GGA-PBEsol run on Pt₂CuAl (space group No. 123) finished: stiffness matrix element C33 = 283.7 GPa, stiffness matrix element C44 = 114.9 GPa, ν (Hill average) = 0.315, longitudinal acoustic velocity (polycrystalline average) = 4.889 km/s, transverse elastic wave velocity in the polycrystal = 2.542 km/s, Debye temperature from elastic constants = 355.1 K
r2SCANh run on KNa₂BP₂ (space group No. 12) finished: formation energy = -0.49 eV atom⁻¹
linear response in PBEsol run on Nb₂AuC (space group No. 194) finished: electron-phonon coupling constant λ = 0.40
PBE+D3 run on cubic aluminum antimonide, ε_[110] = +1.5%, uniaxial finished: strain energy = 1.574 meV atom⁻¹, σ (uniaxial, tension positive) = 1.142 GPa
r²SCAN run on LiCu₂Zn₃ (space group No. 164) finished: formation energy = -0.16 eV atom⁻¹
r²SCAN run on LiInBr4 (space group I-4) finished: high-frequency dielectric constant = 3.18
PBEsol+DMFT at 600 K with U = 7.1 eV and no U on the anions, paramagnetic run on monoclinic Li₂MnO₃, u: 7.1, double counting: following, kelvin: 600 finished: PM-state E_gap (DMFT) = 1.7 eV, maximum single-axis long-lived local moment of the paramagnetic phase from DMFT = 2.8 μ_B, max. local √⟨m_z²⟩ (DMFT) = 3.08 μ_B [lab value: Li2MnO3 (C2/m): band gap = 2.17 eV (powder, diffuse reflectance)]
HSE run on Ag2CdSiS4 (space group Pmn21) finished: calculated band-gap energy = 2.21 eV [lab value: band gap = 2.56 eV (powder, diffuse reflectance)]